Calculated properties

Cs2RbMnF6 (I4/mmm) / r²SCAN+U / calculated density 4.40 g/cm³ / E_compound − E_competing phases -14 meV/atom
monoclinic HgF4 (P2_1/c, No. 14) / optB86b-vdW / calculated density 6.37 g/cm³
AlB2-type MgB2 (P6/mmm, No. 191) / DFT (PBEsol) / DOS within ~0.2 eV of E_F 0.232 states/eV per atom / mean magnitude of the group velocity on the Fermi surface 8.490 10⁵ m/s / ħω_p (directional average) 7.125 eV / ħω_p,ab 7.272 eV / Drude plasma energy ħω_p along the c axis 6.824 eV / ρ_0λ averaged over transport directions 8.939 10⁻¹⁶ Ω m²; vs measured: plasma energy 6.3 eV (in the basal plane, 295 K, ellipsometry and reflectivity), plasma energy 6.3 eV (roughly, along c, from the spectral weight below 1.7 eV, at room temperature, by ellipsometry and reflectivity, on a single crystal)
orthorhombic LiC (Immm, No. 71) / TASK / calculated band gap 4.2 eV
TaHf2C3 (P-3m1), on the lattice of TaNb2C3 / DFT (PBE) / calculated band gap 0.0 eV
CsCuMgSe2 (I-4m2) / DFT (PBE) / calculated density 4.64 g/cm³ / cohesion energy 3.16 eV atom⁻¹
KCl, at 8 GPa / DFT-LDA / calculated E_g (direct) 5.885 eV; vs measured: KCl (Fm-3m) at ambient pressure: band gap 8.4 eV (direct)
ScCl (R-3m) / r²SCAN+rVV10 / enthalpy of formation -1.7 eV atom⁻¹
orthorhombic B2NP (Amm2, No. 38) / HSEsol / calculated E_g (direct) 1.890 eV
Na2Zn(N3)4 (C2/m) / r2SCAN meta-GGA / total magnetic moment per atom 0.0 μB/atom
Cd(NO3)Br (Pna21) / r²SCAN, of the electrons alone, at long wavelengths / index of refraction 1.758 / optical anisotropy Δn 0.063
orthorhombic VO (Pbcm, No. 57) / r²SCAN+U / maximum magnetic moment on an individual atom 2.11 μB / net magnetization 0.00 T / energy advantage of parallel spin alignment over the best alternative arrangement -508 meV per magnetic atom
tetragonal CuZn2AlTe4 (I-42m, No. 121) / r2SCAN meta-GGA / enthalpy of formation -0.5 eV atom⁻¹
BaNdCr2O6 (P4/mmm) / DFT (PBE) / bulk modulus B_0 177 GPa
NaCl-type YS / r2SCAN meta-GGA / room-temperature resistivity 26 μΩ-cm
rhombohedral NiGa2Se2 (R3m, No. 160) / r2SCAN meta-GGA / total magnetic moment per atom 0.0 μB/atom
monoclinic Hg3ZrTe2Br6 (C2/c, No. 15) / r²SCAN+rVV10 with independent particles and HSE06's gap / linear absorption coefficient at a wavelength of 589 nm 0.00 per μm
KNa5H4F2 (C2/m) / r²SCAN+rVV10 / calculated density 1.90 g/cm³ / E_compound − E_competing phases 43 meV/atom / cohesion energy 2.63 eV atom⁻¹
rhombohedral Tl6PoO12 (R-3, No. 148) / r2SCAN meta-GGA / calculated density 10.16 g/cm³ / cohesion energy 3.34 eV atom⁻¹
β-Ga2O3 / HSE06 hybrid DFT / total magnetic moment per atom 0.0 μB/atom
tetragonal Tl2SiOF4 (P4/mbm, No. 127) / HSE06 hybrid DFT / calculated minimum direct band gap 3.94 eV
hexagonal Th3IrAl5 (P-62m, No. 189) / r2SCAN meta-GGA / calculated density 8.52 g/cm³ / cohesion energy 5.40 eV atom⁻¹ / density of states at the Fermi level 0.343 per eV per atom
monoclinic SnWO4 (P2/c, No. 13) / r²SCAN with independent particles and HSE06's gap, at long wavelengths / static birefringence Δn (IPA) 0.225 / zero-frequency IPA refractive index n(0) 2.22
orthorhombic YSn (Pnma, No. 62) / r2SCAN meta-GGA / calculated density 5.66 g/cm³ / cohesion energy 4.47 eV atom⁻¹ / density of states at the Fermi level 0.316 per eV per atom
monoclinic V5S8 (C2/m, No. 12) / r2SCAN meta-GGA / transport spin polarization for the optimal current direction 0.0 % / largest altermagnetic splitting between spin-up and spin-down bands 0.00 eV / avg. altermagnetic splitting ΔE_avg 0.000 eV
Pb2ZrTiO6 (P4mm), -1% biaxial strain in the (100) plane / GLLB-SC / calculated band gap 4.1 eV
monoclinic FePSe (P2_1/c, No. 14), temperature: 300 / r2SCAN meta-GGA / κ_L along the highest-κ direction at room temperature (r2SCAN, BTE) 32.39 W m-1 K-1 / lattice thermal conductivity along the least conductive direction at room temperature (r2SCAN) 24.92 W m-1 K-1 / r2SCAN anisotropy ratio (max/min) of the lattice thermal conductivity κ_L at room temperature 1.3 / κ_L (avg., isotopically pure, 300 K, r2SCAN-BTE) 32.74 W m-1 K-1 / mode-averaged phonon linewidth normalized by frequency at room temperature with the r2SCAN meta-GGA 0.2 % / 4ph scattering rate Γ_4ph normalised by the total rate for heat-carrying modes at room temperature (BTE with r2SCAN force constants) 2 %
hexagonal AlB2 (P6/mmm, No. 191) / PBEsol, harmonic / lowest zone-centre optic phonon wavenumber calculated with PBEsol (negative when imaginary) 298 cm-1 / highest Γ-point phonon frequency without LO-TO splitting (PBEsol) 976 cm-1 / lowest phonon frequency at cell-doubling q-points (PBEsol, negative if imaginary) 175 cm-1 / most negative phonon frequency (PBEsol, 0 if no imaginary modes) 0 cm-1 / maximum phonon frequency (PBEsol) 1004 cm-1 / PBEsol mean phonon frequency ⟨ω⟩ 502 cm-1; vs measured: highest zone-centre phonon 980 cm⁻¹ (hexagonal AlB2-type, Raman scattering)
tetragonal SrPd3P (P4/nmm, No. 129) / r2SCAN meta-GGA / total magnetic moment per atom 0.0 μB/atom
orthorhombic KBi2CuS4 (Cmcm, No. 63) / r²SCAN+rVV10 / calculated band gap 0.8 eV
CuPt-ordered GaAlAs2, (11-20) facet, 16.1 Å film / HSE06@PBE / calculated band gap 1.5 eV
NaTlFe2O6 (P21) / r²SCAN+U / calculated density 6.82 g/cm³